MgGeSe3 [P21/m] by r2SCAN + spin-orbit coupling → E_g (r2SCAN+SOC) 0.89 eV
PtBaLi2Cl8 [P-1] by r2SCAN + spin-orbit coupling → E_g (r2SCAN+SOC) 1.71 eV
Al3BN4 [Cm] by r2SCAN + spin-orbit coupling → E_g (r2SCAN+SOC) 4.51 eV
delafossite AlAgO2 [R-3m] by r2SCAN + spin-orbit coupling → E_g (r2SCAN+SOC) 1.85 eV; vs observed: optical gap = 3.6 eV (powder, diffuse reflectance)
C20H15N3O2 [P-1] by r2SCAN + spin-orbit coupling → E_g (r2SCAN+SOC) 2.53 eV
GeSeCl2 [Pnna] by r2SCAN + spin-orbit coupling → E_g (r2SCAN+SOC) 2.70 eV
C8H6Br4 [P-1] by r2SCAN + spin-orbit coupling → E_g (r2SCAN+SOC) 3.50 eV
SrCa6O17P4 [R-3m] by r2SCAN + spin-orbit coupling → E_g (r2SCAN+SOC) 4.89 eV